First-principles data

Compound, Symmetry, Case, Functional, Result, experiment
BiNbO4 (100), "C2/c, no. 15", "terminated by half a layer of Bi, with O beneath", r²SCAN, surface energy per unit area 0.8 J/m^2, -
Li2Tl2ThS4, "C2/m, no. 12", -, r²SCAN, energy above the hull (EAH) 34 meV atom⁻¹; atomization energy per atom 4.19 eV atom⁻¹; density 5.92 g/cm³; ΔH_f (incl. SOC) -1.370 eV atom⁻¹, -
Ca4RhSn8, Pmm2, -, r²SCAN, volume-specific absorption cross-section σ_abs/V of a small sphere in H₂O (400–700 nm) 22 μm²/μm³; volume-specific absorption cross-section σ_abs/V of a small sphere in H₂O (700–1350 nm) 3.7 μm²/μm³, -
Cu2HgGeTe2Se2, "C2, no. 5", mobile electrons, HSE06 + spin-orbit coupling, (S²σ/τ)_max at room temperature subject to abs(S) ≥ 100 μV/K 3.1 ×10¹⁰ W/(m K² s), -
Rb4Br3F, "P2/c, no. 13", -, r²SCAN+rVV10 shifted to the HSE06 gap, long-wavelength index of refraction 1.58; high-frequency dielectric constant 2.50; index of refraction at 589 nm 1.60; optical birefringence (λ → ∞) 0.007; Δn(589 nm) 0.007; reciprocal dispersive power 41, -
SrLa2MgN, "P4/mmm, no. 123", -, r²SCAN+rVV10, 450 nm reflectance 47 %; 550 nm reflectance 49 %; 633 nm reflectance 49 %; 650 nm reflectance 48 %, -
BiCr2TiO8, "Cmmm, no. 65", -, r²SCAN+U, net spin moment 0.4 Bohr magnetons per atom, -
tetragonal TlSe, -, -, r²SCAN+rVV10, density-of-states mass of conduction electrons 0.58 m0; CB effective density of states at room temperature 1.1e+19 cm^-3; E_CB2 − E_CB1 1.36 eV; hole effective mass 0.44 m0; effective hole mass for density of states calculations 0.48 m0; N_v at room temperature 8.4e+18 cm^-3, hole mass = 0.6 m_e (conductivity and Hall effect)
Ca3Ag2, "Immm, no. 71", -, r²SCAN, partial DOS of Ca 3d states at E_F per eV and Ca atom 0.63; partial DOS of Ag 4d states at E_F per eV and Ag atom 0.030, -
Cu2HfAl, "P6_3/mmc, no. 194", -, r²SCAN, CIE L* 77; CIE a* -2; CIELAB yellow-blue coordinate b* 2; CIELAB chroma C* 2, -
CsCe2S6, "Immm, no. 71", -, r²SCAN+rVV10, net spin moment 0.1 Bohr magnetons per atom, -
MgHg3S2Te2, Pm, "+1.6% biaxial strain in the (001) plane, other dimensions held", r²SCAN, average nearest-neighbor distance ⟨d_NN⟩ 2.601 angstrom; smallest first-neighbour distance of magnesium 2.442 angstrom; distance from Mg to its farthest first-shell neighbor 2.442 angstrom, -